{"compound": "tetragonal AuNiTa2", "space_group": "P4mm, #99", "method": "WC", "density of states within about 0.2 eV of the Fermi level [states/eV per atom]": 0.668, "mean Fermi velocity [10⁵ m/s]": 2.885}
{"compound": "tetragonal AlFe3", "space_group": "I4/mmm, #139", "method": "r2SCAN meta-GGA", "interband ε2 (0.5 eV)": 37, "interband ε2 (0.75 eV)": 20, "interband ε2 (1 eV)": 17, "interband ε2 (1.25 eV)": 19, "interband ε2 (1.5 eV)": 15, "interband ε2 (2 eV)": 19}
{"compound": "triclinic C6H24Ba2N2NiO24", "space_group": "P-1, #2", "method": "HSE06 hybrid DFT", "sizes of the largest moments within atomic spheres (Ni) [μB]": 1.73}
{"compound": "Co4SnSe8", "space_group": "F-43m", "method": "r2SCAN meta-GGA", "energy above hull [meV/atom]": 32, "cohesive energy [eV/atom]": 3.59, "density [g/cm³]": 6.02, "formation energy with spin-orbit coupling [eV/atom]": -0.326}
{"compound": "monoclinic AlGaO3", "method": "HSE06 hybrid DFT", "net moment [μB per atom]": 0.00}
{"compound": "tetragonal Ga8IrCo4", "space_group": "P4/mmm, #123", "method": "r2SCAN meta-GGA", "largest atomic moment [μB]": 1.15, "magnetisation [T]": 0.00, "size of the spin polarisation at Fermi level [%]": 0.00, "lead of parallel spins over the best other order [meV per magnetic atom]": -23}
{"compound": "rhombohedral InGeTe2", "space_group": "R-3m, #166", "system": "-1% uniaxial deformation along [1-100]", "method": "r2SCAN meta-GGA", "lowest optical phonon at the zone centre (negative if imaginary) [cm⁻¹]": 35.98}
{"compound": "tetragonal Pd4TiZr5", "space_group": "P4/mmm, #123", "method": "r2SCAN meta-GGA", "net moment [μB per atom]": 0.09}
{"compound": "L10 NiPt", "space_group": "P4/mmm", "system": "+4.5% shear strain between [001] and [100]", "method": "LDA (VWN)", "net moment [μB per atom]": 0.42, "experiment": "unstrained Ni0.5Pt0.5 (alloy, Fm-3m): saturation moment per atom = 0.22 μB (average moment per atom)"}
{"compound": "tetragonal SnRh2Sc3", "space_group": "P4/mmm, #123", "method": "r2SCAN meta-GGA", "mean Bader charge (Sc) [e]": 1.51, "mean Bader charge (Rh) [e]": -1.72, "mean Bader charge (Sn) [e]": -1.10}
{"compound": "SnGe2Se3", "space_group": "P3m1", "system": "at 300 K", "method": "r²SCAN+rVV10", "median free path (heat carriers) [nm]": 5.2, "median speed (heat carriers) [km/s]": 1.7, "median lifetime (heat carriers) [ps]": 2.9}
{"compound": "Pt5S3Se6Te", "space_group": "P3m1", "method": "rev-vdW-DF2", "lattice constant a [Å]": 3.761, "lattice constant c [Å]": 24.56, "density [g/cm³]": 9.235, "mean distance to the nearest neighbour [Å]": 2.512}
{"compound": "tetragonal Al2SbP", "space_group": "P-4m2, #115", "system": "T/K = 300", "method": "r²SCAN+rVV10", "frequency below which heat is carried (50%) [cm-1]": 63, "frequency below which heat is carried (90%) [cm-1]": 129}
{"compound": "tetragonal InIr2W", "space_group": "P4/mmm, #123", "method": "DFT (PBEsol)", "volume [Å³ per atom]": 15.6}
{"compound": "trigonal MoTa3N2", "space_group": "P3m1, #156", "method": "WC", "density of states within about 0.2 eV of the Fermi level [states/eV per atom]": 0.494}
{"compound": "Cmcm TiSi2(010) on Cm InGa3N4(010) [wurtzite (11-20)]", "method": "r²SCAN+rVV10", "shortest distance across [Å]": 1.80, "interface dipole [eV]": 0.19}
{"compound": "orthorhombic HfInCuS4", "space_group": "Imma, #74", "system": "Tb substituting for In, at the chemical potential limit most favorable to the defect", "method": "r²SCAN with HSE06 band edges", "formation energy with Fermi level at valence band top (charge 0) [eV]": 0.07}
{"compound": "orthorhombic In3Ti3Zr2", "space_group": "Immm, #71", "method": "r2SCAN meta-GGA", "nearest neighbours (Ti–Ti) [Å]": 2.95, "nearest neighbours (Ti–In) [Å]": 3.01, "nearest neighbours (Zr–Zr) [Å]": 3.04}
{"compound": "monoclinic TiCu2Se3", "space_group": "C2/m, #12", "method": "DD-r²SCANH with spin-orbit coupling", "excess of the least direct gap over the band gap by DD-r2SCANH [eV]": 0.15}
{"compound": "monoclinic Ga6NbSc5", "space_group": "C2/m, #12", "method": "r2SCAN meta-GGA", "elastic constant (C11) [GPa]": 165, "elastic constant (C12) [GPa]": 72.7, "elastic constant (C13) [GPa]": 30.2, "elastic constant (C22) [GPa]": 123, "elastic constant (C23) [GPa]": 73.7, "elastic constant (C33) [GPa]": 184}
{"compound": "monoclinic UPd2Na2Se4", "space_group": "C2/m, #12", "method": "r2SCAN meta-GGA", "largest spin moment within a sphere [μB]": 1.61}
{"compound": "orthorhombic GaBa2Si3", "space_group": "Fmmm, #69", "system": "neutral interstitial Ga, 24-atom cell, chemical potentials of the pure elements", "method": "PET-OMat-S (machine-learned potential)", "defect formation energy [eV]": 2.80}
{"compound": "tetragonal Pt3Co", "space_group": "I4/mmm, #139", "method": "HSE06 hybrid DFT", "volume [Å³ per atom]": 14.7, "experiment": "Pt3Co (Pm-3m): volume = 14.06 Å³/atom (diffraction)"}
{"compound": "rhombohedral CaGa2O7B2", "space_group": "R32, #155", "method": "r2SCAN meta-GGA", "powder d [pm/V]": 1.27, "largest d with pump and harmonic polarised alike [pm/V]": 1.85, "Miller ratio [pm/V]": 0.322}